{"compound": "MnO3V-II", "method": "r²SCAN+U", "ρ [g/cc]": 5.11, "formation energy with respect to competing phases [meV atom⁻¹]": 57}
{"compound": "MgPt14V", "space_group": "P4/mmm", "method": "r2SCAN meta-GGA", "Fermi-level density of states g(E_F) in the presence of SOC [per eV per atom]": 1.10, "atomization energy per atom with SOC [eV/atom]": 5.19}
{"compound": "Co2AgSn4", "space_group": "R-3m", "method": "BLYP", "ΔH_f [eV/atom]": 0.20}
{"compound": "GePdSc", "space_group": "P-62m", "method": "r2SCAN meta-GGA", "one-dimensional rms displacement of Sc atoms at 298 K [Å]": 0.083, "one-dimensional rms displacement of Pd atoms at 298 K [Å]": 0.090, "one-dimensional rms displacement of Ge atoms at 298 K [Å]": 0.080}
{"compound": "Cu2MgSiSSe3", "space_group": "Cm", "method": "DFT (PBEsol)", "remark": "without LO-TO splitting", "top zone-centre optical mode [cm-1]": 458}
{"compound": "ZrMo2O8", "space_group": "P-3m1", "system": "holes", "method": "r²SCAN + SOC", "thermopower at 900 K for a doping level of 1e+18 cm⁻³ [uV/K]": 890, "thermopower at 900 K for a doping level of 1e+19 cm⁻³ [uV/K]": 691, "thermopower at 900 K for a doping level of 1e+20 cm⁻³ [uV/K]": 493, "thermopower at 900 K for a doping level of 1e+21 cm⁻³ [uV/K]": 296}
{"compound": "Ge3La2Pd", "space_group": "Pmm2", "method": "r2SCAN meta-GGA", "Ge 4s orbital occupancy per atom": 1.3, "occupied Ge 4s band center relative to the Fermi level [eV]": -8.78, "Ge 4p orbital occupancy per atom": 2.8, "occupied Ge 4p band center relative to the Fermi level [eV]": -2.83}
{"compound": "antiperovskite Mn3NPd(111) surface", "space_group": "Pm-3m", "system": "terminated by half a plane of N over Mn3Pd", "method": "r2SCAN meta-GGA", "scalar surface stress ½ Tr f (positive if tensile) [N/m]": 0.6}
{"compound": "HgZn2Sb3", "space_group": "P21/c", "method": "r2SCAN meta-GGA", "bulk modulus B_0 [GPa]": 48}
{"compound": "CsFHg", "space_group": "P4/nmm", "method": "PET-MAD-S 1.6 (machine-learned potential)", "bulk modulus B_0 [GPa]": 19}
{"compound": "MgZrN2", "space_group": "R-3m", "method": "r2SCAN meta-GGA", "electron DOS effective mass [m0]": 1.0, "effective conduction band density of states (300 K) [cm⁻³]": 2.5e+19, "gap to the next-higher conduction band [eV]": 4.20, "m_h* [m0]": 0.97, "hole DOS effective mass [m0]": 2.9, "valence band effective density of states N_v at room temperature [cm⁻³]": 1.3e+20}
{"compound": "NbPt3", "space_group": "I4/mmm", "system": "+1.2% biaxial strain in the (001) plane", "observed": "unstrained NbPt3 (P21/m): volume = 15.35 Å³/atom (diffraction)", "method": "CHGNet 0.3.0 (machine-learned potential)", "mean atomic volume [Å³ per atom]": 16.0}
{"compound": "Mg2SeS", "space_group": "R-3m", "system": "S vacancy", "method": "r²SCAN with HSE06 band edges", "ZPL energy for hole capture by the +1 charge state [eV]": 1.76, "Franck-Condon shift d_FC for capture of a hole by a center of charge +1 [eV]": 0.81, "mean phonon energy ħω for hole capture at q = +1 [meV]": 32, "lower-bound Huang-Rhys factor for capture of a hole by the defect with charge +1": 25.1, "classical barrier height E_b for nonradiative h⁺ capture at q = +1 [eV]": 0.28, "PL peak position for radiative hole capture by the +1 charge state [eV]": 0.95}
{"compound": "Ba2H6Os", "space_group": "Fm-3m", "system": "n-type carriers", "method": "r²SCAN + SOC", "thermopower at 600 K for a doping level of 1e+18 cm⁻³ [uV/K]": -759, "thermopower at 600 K for a doping level of 1e+19 cm⁻³ [uV/K]": -560, "thermopower at 600 K for a doping level of 1e+20 cm⁻³ [uV/K]": -362, "thermopower at 600 K for a doping level of 1e+21 cm⁻³ [uV/K]": -160}
{"compound": "AgBa2LiP2", "space_group": "P-6m2", "method": "WC", "remark": "doubtful: the result may owe much to the strain of another method's geometry", "calculated minimum direct band gap [eV]": 0.676}
{"compound": "Ba2Ge3Pt4Zn", "space_group": "P-4m2", "method": "r2SCAN meta-GGA", "principal EFG component V_zz at the Ba site [×10²¹ V/m²]": 2.65, "asymmetry parameter η of the Ba EFG tensor": 0.96, "unsigned quadrupole coupling constant (QCC) of Ba [MHz]": 15.1, "maximum barium nuclear quadrupole resonance (NQR) frequency [MHz]": 8.66, "principal EFG component V_zz at the Zn site [×10²¹ V/m²]": 3.67, "asymmetry parameter η of the Zn EFG tensor": 0.00}